Calculated properties

With r2SCAN, we obtain for a La₅Ni₆In₁₁(010) slab in Cmmm an E_ads(H) from r2SCAN of -0.44 eV, an E_ads(S) from r2SCAN of -2.39 eV and a r²SCAN adsorption energy difference ΔE_H* − ΔE_S* of 1.95 eV. Calculations on a CeMn₂Si₂(001) slab in I4/mmm (outermost layer Si, subsurface 2 Mn) with r2SCAN yield a work function of 4.99 eV. With LDA (VWN), we obtain for Ti₂As in P4/nmm (using the Sc₂As cell parameters) a DOS near EF (about ±0.2 eV) of 1.257 states/eV per atom. Calculations on P_Bi in Ca₄BiTe₂Br in I4/mmm (sublattice concentration 1/5) with r2SCAN yield a substitution energy E_sub of -0.86 eV. With r²SCAN+rVV10 shifted to the HSE06 gap, we obtain for NaInGa₂Cl₈ in P-3 a refractive index at 589 nm (E ⊥ c) of 1.83 and a refractive index along the c axis at 589 nm of 1.82. With r²SCAN + SOC, we obtain for p-type carriers in Sn₃As₂Te₂S₄ in R-3m (remark: The undoped crystal's own electrons and holes change the coefficient by 10 μV/K or more up to 10¹⁸ per cm³ at 300 K, up to 10¹⁹ at 600 K and up to 10²⁰ at 900 K, and the second set's often at heavier doping and lower temperature too. Those values hang on the gap, and on giving electrons and holes the same relaxation time. r2SCAN usually makes a gap too narrow. HSE06 gives these bands a gap of 0.18 eV) a Seebeck coefficient S at T = 600 K and doping concentration 1e+18 cm⁻³ of 108 μV K⁻¹, a Seebeck coefficient S at T = 600 K and doping concentration 1e+19 cm⁻³ of 180 μV K⁻¹ and a Seebeck coefficient S at T = 600 K and doping concentration 1e+20 cm⁻³ of 199 μV K⁻¹. With phonons at Γ and the response to a field (r²SCAN+rVV10), we obtain for ScSbSe₃ in R3m (temperature: 600, bands: hse06, carriers: electrons, doping: 19) a zero-frequency dielectric constant ε(0) given to AMSET of 38.5 and an effective phonon energy for polar optical scattering of 22 meV. With r2SCAN, we obtain for CdC₇H₂O₆·3H₂O in P1 (remark: signs depend on the cell's orientation) a NLO coefficient d31 of 0.12 pm/V, a NLO coefficient d16 of -0.07 pm/V, a NLO coefficient d14 of -0.05 pm/V and a NLO coefficient d12 of -0.05 pm/V. Calculations on a-SnO₂–Ga₂O₃–Al₂O₃ (78.8 mol% SnO₂, 13.9 mol% Ga₂O₃, 7.3 mol% Al₂O₃) with r²SCAN+rVV10 (remark: a learned potential made the glass) yield a dens. of 5.980 g/cm3, a Young modulus of 134.689 GPa, an average cation coordination of 5.502, a mean bond distance of 2.011 angstrom and a ΔE_form of -1.933 eV atom⁻¹. With HSE06 + SOC, we obtain for electrons in GeSe2 in Ibam a max. power factor/τ (T = 300 K) of 2.8 ×10¹⁰ W/(m K² s), a max. power factor/τ (T = 600 K) of 8.0 ×10¹⁰ W/(m K² s) and a max. power factor/τ (T = 900 K) of 21 ×10¹⁰ W/(m K² s). With r²SCAN+rVV10, we obtain for CrSnSe₃ in P2₁/m an E_exf of 19.1 meV Å⁻², an E_exf per atom of 49 meV atom⁻¹, an exfoliation energy from a more stable stacking of 19.8 meV Å⁻², a N(EF) of the monolayer of 0.19 per eV per atom and a VB–CB overlap (monolayer) of 0.04 eV. Calculations on A15 Nb₃Sn with PBEsol yield an E_form of -0.21 eV atom⁻¹. In the lab, NbSn0.3333 (alloy, Pm-3n) shows a formation enthalpy of -21.59 kJ/mol (298 K, Knudsen effusion mass spectrometry at high temperature).